1. B2 cobalt aluminide: DFT-PBEsol compression modulus 196 GPa [observed: bulk modulus = 162 GPa (CsCl type)]
2. D022 titanium trialuminide: DFT-PBEsol compression modulus 111 GPa [observed: bulk modulus = 97 GPa (ultrasonic pulse echo)]
3. CuAlTe2 (space group R-3m): DFT (r2SCAN) compression modulus 49 GPa
4. CaCd2Sb2 (space group P-3m1): DFT-PBEsol compression modulus 45 GPa
5. Po2Ru (space group Pa-3): r²SCAN+rVV10 compression modulus 106 GPa
6. Ti2RuAl (space group P4/mmm), on the lattice of Ti2RuCu: SevenNet-l3i5 (machine-learned potential) compression modulus 175 GPa
7. B4Co6HfZr (space group P6/mmm): DFT (r2SCAN) compression modulus 261 GPa
8. BMoW (space group P3m1): DFT (r2SCAN) compression modulus 284 GPa
9. strontium molybdate (space group I222): DFT (r2SCAN) compression modulus 66 GPa [observed: SrMoO4 (I41/a): bulk modulus = 73 GPa]
10. NaNbO3 (space group R3c): DFT-PBEsol compression modulus 117 GPa [observed: NaNbO3 (Pbcm): bulk modulus = 157.5 GPa (298 K)]
11. Ag3In (space group Pmm2): DFT-PBEsol compression modulus 102 GPa
12. C15 LaRh2 (space group Fd-3m): PET-MAD-S 1.6 (machine-learned potential) compression modulus 135 GPa
13. In2IrLa (space group Cmcm): DFT (r2SCAN) compression modulus 90 GPa
14. IrPt2Sc (space group P4/mmm): DFT (r2SCAN) compression modulus 236 GPa